Simulation summary

Within PBEsol+DMFT, NbWAl (Imma, No. 74) is found to have a Sommerfeld parameter γ of 4.761 mJ/(mol K²).
Within PBEsol+DMFT, CoZn (Pmmn, No. 59) is found to have a Sommerfeld parameter γ of 19.144 mJ/(mol K²).
NbSeS (P-3m1, No. 164) (ordered, space group P-3m1, 25% unlike pairs) was studied in PBEsol+DMFT, where its Sommerfeld parameter γ equals 5.820 mJ/(mol K²).
Ni2AuSn4 (R-3m, No. 166) (under biaxial strain of +3.6% in the (11-20) plane, other dimensions fixed) was studied in PBEsol+DMFT, where its Sommerfeld parameter γ equals 7.854 mJ/(mol K²).
Within PBEsol+DMFT, MnGa4 (Im-3m) is found to have a Sommerfeld parameter γ of 19.270 mJ/(mol K²). Measurements on it find a Sommerfeld coefficient of 9.15 mJ/(mol K²) (at low temperatures, by relaxation calorimetry, on several crystals glued together).
Within PBEsol+DMFT, Hf4NbS8Te2 (P3m1, No. 156) (+1% strain applied along the [11-20] axis) is found to have a Sommerfeld parameter γ of 12.69 mJ/(mol K²).
Ta6FeC3S6 (C2/m, No. 12) was studied in PBEsol+DMFT, where its Sommerfeld parameter γ equals 18.08 mJ/(mol K²).
RuRh2Co (R-3m) was studied in PBEsol+DMFT, where its Sommerfeld parameter γ equals 26.720 mJ/(mol K²).
Within PBEsol+DMFT, TiAg (Imma, No. 74) is found to have a Sommerfeld parameter γ of 11.566 mJ/(mol K²).
Within PBEsol+DMFT, TiMoPtAl5 (Pmm2) is found to have a Sommerfeld parameter γ of 12.416 mJ/(mol K²).
CaYRu2Si2 (P4mm, No. 99) was studied in PBEsol+DMFT, where its Sommerfeld parameter γ equals 8.730 mJ/(mol K²).
ScCu2O4 (I4_1/a, No. 88) (constrained to the GdCu2O4 lattice) was studied in PBEsol+DMFT, where its Sommerfeld parameter γ equals 20.370 mJ/(mol K²).